Researchers measured LuRu3C (Pm-3m, Z = 1, powder) and found that its conventional cell volume is 69.22 Å³.
When InFeO3 (P63/mmc, 10 atoms per cell, 296 K, diffraction) is measured, the conventional cell volume is 116.7 Å³.
Researchers measured PtSb (NiAs type, P63/mmc, 4 atoms per cell) and found that its conventional cell volume is 80.98 Å³.
When GeSb4Te7 (trigonal, P-3m1, Z = 1) is measured, the conventional cell volume is 373.1 Å³.
Researchers measured Gd3OsO7 (Pna21, 88 atoms per cell, diffraction) and found that its conventional cell volume is 1160 Å³.
Researchers measured CdTe (zincblende, F-43m, Z = 4, 298 K) and found that its conventional cell volume is 272.2 Å³.
When PuSi2 (I41/amd, Z = 4) is measured, the conventional cell volume is 215.9 Å³.
Researchers measured USn3 (AuCu3 type, Pm-3m, 4 atoms per cell, given as U-U distance) and found that its conventional cell volume is 99.25 Å³.
When Pd16S7 (cubic, I-43m, Z = 2, nominal Pd2.2S, X-ray powder diffraction) is measured, the conventional cell volume is 712.1 Å³.
When LaBi (NaCl type, Fm-3m, Z = 4) is measured, the conventional cell volume is 284.9 Å³.
When Co2Al5 (hexagonal, P63/mmc, Z = 4) is measured, the conventional cell volume is 388.3 Å³.
When HoAl3 (HoAl3 type, R-3m, hexagonal axes, Z = 15, X-ray powder diffraction) is measured, the conventional cell volume is 1140 Å³.
When SrRu2P2 (I4/mmm, Z = 2, diffraction) is measured, the conventional cell volume is 181.1 Å³.
Researchers measured V12Al3C8 (P63/mcm, 46 atoms per cell, single crystal, single-crystal X-ray diffraction) and found that its conventional cell volume is 515.3 Å³.
When ZnNNi3 (cubic anti-perovskite, Pm-3m, Z = 1) is measured, the conventional cell volume is 52.99 Å³.
When C6H7ON3S (P-1, 36 atoms per cell, 123 K, diffraction) is measured, the conventional cell volume is 352.2 Å³.